When Ti3AuO (#63) is calculated with DFT (r2SCAN), the bulk modulus is 176 GPa.

When Ag4In3GaO8 (#164) is calculated with PET-MAD-S 1.6 (machine-learned potential), the bulk modulus is 125 GPa.

We ran r²SCAN+rVV10 on Pr2Bi (I4/mmm) and found that its bulk modulus is 57 GPa.

We ran r²SCAN+U on Magnéli phase V4O7 and found that its bulk modulus is 217 GPa.

We ran DFT (r2SCAN) on YHf5N6 (#12) and found that its bulk modulus is 261 GPa.

When Pd3Ni3Cd2 (Pmmm) is calculated with DFT (r2SCAN), the bulk modulus is 151 GPa.

When CaSc2ZrO6 (#146) is calculated with DFT (r2SCAN), the bulk modulus is 162 GPa.

When tetragonal WSi2 (I4/mmm) is calculated with DFT-LDA, the bulk modulus is 240 GPa. In the lab, it shows a bulk modulus of 222 GPa.

When Zr4Ru7As6 (#229) is calculated with DFT (r2SCAN), the bulk modulus is 205 GPa.

When ZnSnSb2 (P-42c) is calculated with r²SCAN+rVV10, the bulk modulus is 50 GPa. Experiment gives ZnSnSb2 (I-42d) a bulk modulus of 52.6 GPa (polycrystal, from pulse-echo speeds of sound extrapolated to zero porosity).

When ReAl (#221) (lattice parameters set to MnAl values) is calculated with DFT (r2SCAN), the bulk modulus is 245 GPa.

When Li3AgBr2 (#139) is calculated with DFT (PBEsol), the bulk modulus is 26 GPa.

When BaTe2 (#12) is calculated with r²SCAN+rVV10, the bulk modulus is 25 GPa.

We ran DFT (r2SCAN) on AgSbO3 (#227) and found that its bulk modulus is 149 GPa.

When SrPtIn (Pnma) is calculated with DFT (r2SCAN), the bulk modulus is 70 GPa.

When double perovskite Ca3WO6 is calculated with DFT (r2SCAN), the bulk modulus is 132 GPa.